According to PBEsol+DMFT, hexagonal TaRh3 (space group P63/mmc, no. 194) has an electronic heat capacity coefficient γ of 6.420 mJ/(mol K²). At the r2SCAN+U level, monoclinic Ra2YCo3O7 (space group P2/m, no. 10) shows an energy above hull of 63 meV/atom, a states at Fermi level of 0.07 per eV per atom, an unenhanced Sommerfeld coefficient of 2.1 mJ/(mol K²), a density of 7.58 g/cm³ and a formation energy with spin-orbit coupling of -2.203 eV/atom. At the DFT (r2SCAN) level, orthorhombic La2Mg4NiAu (space group Amm2, no. 38) shows an energy above hull of 5 meV/atom, a cohesive energy of 3.22 eV/atom, a states at Fermi level of 0.49 per eV per atom, an unenhanced Sommerfeld coefficient of 9.28 mJ/(mol K²), a density of 5.54 g/cm³ and a formation energy with spin-orbit coupling of -0.384 eV/atom. At the DFT (r2SCAN) level, amorphous W62B38 (remark: a learned potential made the glass) shows a vibrational entropy at 300 K of 3.09 k_B per atom and a zero-point energy of 55.6 meV/atom. According to r2SCAN+rVV10, tetragonal GdZrSb (space group I4/mmm, no. 139) has an energy above hull of 0.0 meV/atom, a cohesive energy of 5.30 eV/atom, a states at Fermi level of 0.61 per eV per atom, an unenhanced Sommerfeld coefficient of 4.29 mJ/(mol K²), a density of 8.02 g/cm³ and a formation energy with spin-orbit coupling of -0.947 eV/atom. At the DFT (PBEsol) level, tetragonal Al5P2As3 (space group I-4m2, no. 119) shows a lowest optical phonon at the zone centre (negative if imaginary) of 74.55 cm⁻¹, a mean electronic relative permittivity of 9.070, a mean linear thermal expansion coefficient at 300 K of 2.894 10⁻⁶/K, a mean Grüneisen parameter at 300 K of 0.414, a heat capacity at constant pressure at 300 K of 215.4 J/(mol K) and an entropy at 298.15 K of 258.5 J/(mol K). At the DFT (LDA) level, α-MgSO4 (pressurized to 7.5 GPa) shows a lowest optical phonon at the zone centre (negative if imaginary) of 162.2 cm⁻¹, a mean linear thermal expansion coefficient at 300 K of 7.651 10⁻⁶/K, a mean Grüneisen parameter at 300 K of 0.994, a heat capacity at constant pressure at 300 K of 92.16 J/(mol K) and an entropy at 298.15 K of 78.06 J/(mol K). As measured, MgSO4 (Cmcm) at ambient pressure has a linear thermal expansion coefficient of 12.5 10⁻⁶/K (300 K, neutron powder diffraction). As measured, MgSO4 (phase not stated) at ambient pressure has a heat capacity of 96.5 J/(mol K) (298 K) and a standard entropy of 91.96 J/(mol K) (298 K). According to PBEsol+DMFT, Ni2SnSb (space group P-6m2) has an electronic heat capacity coefficient γ of 5.632 mJ/(mol K²). According to DFT (r2SCAN), monoclinic Y3IrGa3 (space group C2/m, no. 12) has an energy above hull of 12 meV/atom, a cohesive energy of 4.83 eV/atom, a states at Fermi level of 0.39 per eV per atom, an unenhanced Sommerfeld coefficient of 6.44 mJ/(mol K²), a density of 7.23 g/cm³ and a formation energy with spin-orbit coupling of -0.830 eV/atom. At the DFT (r2SCAN) level, hexagonal Hf6Ge2B (space group P-62m, no. 189) shows an energy above hull of 24 meV/atom, a cohesive energy of 6.42 eV/atom, a states at Fermi level of 0.41 per eV per atom, an unenhanced Sommerfeld coefficient of 8.64 mJ/(mol K²), a density of 12.44 g/cm³ and a formation energy with spin-orbit coupling of -0.635 eV/atom. According to PBEsol+DMFT, tetragonal Ni4BiSn2Sb (space group I4/mmm, no. 139) has an electronic heat capacity coefficient γ of 13.352 mJ/(mol K²). According to DFT (r2SCAN), monoclinic Y2Sc (space group Cm, no. 8) has an energy above hull of 45 meV/atom, a cohesive energy of 4.04 eV/atom, a states at Fermi level of 0.86 per eV per atom, an unenhanced Sommerfeld coefficient of 6.06 mJ/(mol K²) and a density of 4.01 g/cm³.